| Compound | Symmetry | System | measured | Functional | Remark | Result |
|---|---|---|---|---|---|---|
| Pt$_3$Ni$_2$ | P-3m1 | - | - | PBE | - | computed VBM–CBM gap 0.00 eV |
| Pb$_4$SSe$_2$Te | Cm | isolated sheet, 2 ML | - | rev-vdW-DF2 | - | cleavage energy E$_{cl}$ 0.44 J/m^2 |
| Rb3Fe2O5 | Cm | - | - | r²SCAN+U | the magnetic order is undecided | largest site-resolved magnetic moment 3.55 μ_B; μ_0M_s 0.00 T; E(lowest non-FM order) − E(FM) -137.6 meV per magnetic atom |
| PbLu$_2$O$_4$ | Cmcm | - | - | PBE | - | formation energy from the elements -2.72 eV per atom |
| AlB$_3$N$_4$ | P-43m | - | - | PBEsol | - | unit cell dimension a 3.819 Å; ρ 3.442 g/cm³; average nearest-neighbour interatomic distance 1.637 Å; shortest center-to-vertex distance in the B coordination polyhedron 1.617 Å; maximum distance from B to its first-shell neighbors 1.617 Å |
| YB$_6$ | Pm-3m | - | - | r²SCAN | - | formation energy from the elements -0.47 eV per atom |
| BeZnS2 | P-4m2 | - | - | PET-OMAD-S (machine-learned potential) | - | modulus of rigidity (Hill average) 45.75 GPa; VRH Young's modulus 116.2 GPa; elastic constant C$_{11}$ 151.6 GPa; elastic constant C$_{12}$ 33.19 GPa; elastic constant C$_{13}$ 64.71 GPa; elastic constant C$_{33}$ 128.2 GPa |
| Heusler Ni2MnSb | Fm-3m | - | saturation moment per atom 0.805 μB (low-temperature magnetization) | r²SCAN+rVV10 | - | largest site-resolved magnetic moment 3.84 μ_B; μ_0M_s 0.93 T; magnitude of the spin polarization at the Fermi level 20 %; E(lowest non-FM order) − E(FM) 30 meV per magnetic atom |
| Sr$_2$ZnP$_2$ | Ibam | - | - | r²SCAN | - | Fröhlich α$_e$ 1.20; binding energy of the large electron polaron 41.0 meV; hole Fröhlich coupling constant α 1.22; hole Fröhlich polaron binding energy E$_{pol}$ 41.5 meV; ⟨ħω_LO⟩ 34 meV |
| trigonal K$_2$GeF$_6$ | - | - | - | PBEsol | - | ε$_s$ 7.5 |
| Cs$_2$LuInCl$_6$ | R-3 | - | - | r²SCAN+rVV10 | - | ρ 3.83 g/cm³; energy relative to the most stable decomposition products 36 meV per atom; E$_{coh}$ per atom 3.91 eV per atom |
| NaAu$_2$Zn$_3$ | P6/mmm | - | - | r²SCAN | - | magnetization M 0.00 μB/atom |